DFT results

* AuGa2 [#225]: DFT (PBEsol) (remark: doubtful) bulk resistivity at room temperature 9.7 μΩ cm [experiment: resistivity 13 μΩ cm (295 K, quoted from Jan et al.)]
* rock-salt RbBr: DFT (PBE) polycrystalline Poisson's ratio ν (Hill average) 0.274, longitudinal wave velocity of the polycrystalline aggregate 2.532 km/s, polycrystalline transverse sound velocity 1.412 km/s, Debye temperature from elastic constants 133.4 K [experiment: Poisson's ratio 0.301 (rock salt, single crystal, 300 K, Hill average of measured single-crystal constants, ultrasonic pulse), longitudinal speed of sound 2.58 km/s (298 K), transverse speed of sound 1.382 km/s (NaCl structure, polycrystal, derived from elastic constants and density, VRH average), Debye temperature 130 K (calorimetric, fit at T near theta/2)]